Calculated properties

In experiments on InSb (F-43m), the thermal conductivity is 0.16 W/(cm K) (300 K, lattice part, n-type).
Q: What does r2SCAN+rVV10 give for wurtzite InSb (space group P63mc) (at 300 K)?
A: The κ_ph is 11 W/mK, the k_L (no isotope scattering) is 11 W/mK, the lattice thermal conductivity at a grain size of 100 nm is 4.9 W/mK, the phonon thermal diffusivity D_ph is 9.9 mm²/s, the constant-volume volumetric heat capacity ρc_v is 1.16 MJ/(m³ K) and the C_v-weighted anharmonic phonon linewidth as % of frequency is 1.2.

Q: What does r2SCAN meta-GGA give for La4RhSb (space group C2/c)?
A: The volume-normalised absorption cross-section of a small spherical particle in water over 400–700 nm is 18 μm²/μm³ and the volume-normalised absorption cross-section of a small spherical particle in water over 700–1350 nm is 5.7 μm²/μm³.

Q: What does r2SCAN meta-GGA give for Sc3AsSe2 (space group Immm)?
A: The RMS atomic displacement (Sc, a axis, 298 K) is 0.091 Å, the u_rms(Sc) along b at 298 K is 0.090 Å, the root-mean-square displacement of scandium along the c axis at 298 K is 0.089 Å, the RMS atomic displacement (As, a axis, 298 K) is 0.075 Å, the u_rms(As) along b at 298 K is 0.076 Å and the root-mean-square displacement of arsenic along the c axis at 298 K is 0.078 Å.

Q: What does r2SCAN+U give for LiCaCrF6 (space group P-31c) (temp. 300 K)?
A: The phonon frequency at which cumulative κ_lat reaches 50% of the total is 65 1/cm and the phonon frequency at which cumulative κ_lat reaches 90% of the total is 191 1/cm.

Task: estimate the r2SCAN meta-GGA result for Mg2Pd3Si (space group Cmmm).
Answer: EFG V_zz (Si) 0.18 ×10²¹ V/m² and quadrupole asymmetry parameter for silicon 0.09

Q: What does r2SCAN+rVV10 with HSE06 band edges give for In on Cd's site in HgCd3Se4 (space group Pmn21) (site 4b at 0.25 0.67 0.0)?
A: The (+1/0) CTL above the VBM is 1.13 eV and the donor ionization energy (+1/0) is 0.01 eV.

Task: estimate the r2SCAN+U+rVV10 result for C2H6KO10P2V2 (space group P-1).
Answer: electron density-of-states effective mass 10 m_e, conduction-band effective DOS at 300 K 8e+20 cm^-3, E(next same-spin CB) − E(lowest CB) 0.02 eV, energy separation to the opposite-spin conduction band minimum 0.10 eV, m_h* 47 m_e and DOS effective mass m*_DOS (holes) 11 m_e

Q: What does HSE06 hybrid DFT give for chalcopyrite MgSnAs2 (space group I-42d)?
A: The 300 K lattice thermal conductivity (LTC) along a from the Peierls–Boltzmann equation using HSE06 is 13.66 W/mK, the BTE-calculated LTC along the b axis at 300 K using HSE06 is 13.66 W/mK, the lattice thermal conductivity along the c axis at 300 K (BTE, HSE06) is 14.54 W/mK, the Λ_50 at 300 K (phonon BTE, HSE06) is 296.7 nm, the direction-averaged LTC in the isotopically pure limit at 300 K (phonon BTE at the HSE06 level) is 14.23 W/mK and the fractional four-phonon scattering rate Γ_4/Γ_tot of heat-carrying phonons at 300 K from the HSE06 Boltzmann transport equation (BTE) is 10.0 %.

Q: What does r2SCAN meta-GGA give for SrMgH4 (space group Cmc21)?
A: The minimum Mg–H interatomic distance is 1.88 Å and the minimum Sr–H interatomic distance is 2.43 Å.

Measurements on LaAlO3 (R-3c) find a C11 of 337 GPa (Brillouin scattering and ultrasound), a C12 of 151 GPa (Brillouin scattering and ultrasound) and a C13 of 93 GPa (Brillouin scattering and ultrasound).
Task: estimate the vdW-DF-cx result for rhombohedral perovskite LaAlO3.
Answer: polycrystalline shear modulus G 92.4 GPa, isotropic Young's modulus 239 GPa, polycrystalline Poisson's ratio ν 0.295, elastic stiffness constant C11 324 GPa, elastic stiffness constant C12 150 GPa and elastic stiffness constant C13 103 GPa

Task: estimate the HSE06 with spin–orbit coupling result for Si/Si0.75Ge0.21875Sn0.03125 on a (110) Si substrate.
Answer: CBO (Si0.75Ge0.21875Sn0.03125 − Si) 0.010 eV, VBO (Si − Si0.75Ge0.21875Sn0.03125) -0.373 eV, calculated bandgap of Si 1.123 eV and calculated bandgap of Si0.75Ge0.21875Sn0.03125 0.760 eV

Task: estimate the r2SCAN+rVV10 result for VSb2Se4 (space group C2/m).
Answer: distance to the convex hull 43 meV atom⁻¹, atomization energy per atom 3.54 eV atom⁻¹, theoretical density 5.54 g/cm³ and formation energy with SOC -0.491 eV atom⁻¹

Q: What does r2SCAN with HSE06 band edges give for the As_{P} defect in CdP4 (space group P21/c) (Wyckoff position 4e (0.26, 0.21, 0.75), at the chemical potential limit most favorable to the defect)?
A: The defect formation energy of the 0 charge state for E_F at the valence band edge is 0.13 eV.

Q: What does HSE06 hybrid DFT give for PbCd3S4 (space group Pm) ((001)-plane biaxial strain: +0.75%)?
A: The a-axis length is 7.138 Å, the lattice parameter b is 4.234 Å, the length of lattice vector c is 7.361 Å, the theoretical density is 5.033 g/cm³, the average nearest-neighbor distance is 2.579 Å and the minimum distance from S to its nearest neighbors is 2.545 Å.

Task: estimate the r2SCAN+rVV10 with HSE06 band edges result for Al on Si's site in Ag2CdSiTeSe3 (space group Cm) (in the growth that favours it most).
Answer: defect formation energy with E_F halfway between the VBM and CBM 0.18 eV

Task: estimate the r2SCAN meta-GGA result for HfZrIn2 (space group P4/mmm).
Answer: modulus of elasticity in shear 58.1 GPa, Young's modulus (Y) 147 GPa, Poisson's ratio σ 0.26, theoretical density 9.58 g/cm³, bulk modulus of elasticity 104 GPa and universal elastic anisotropy index 0.68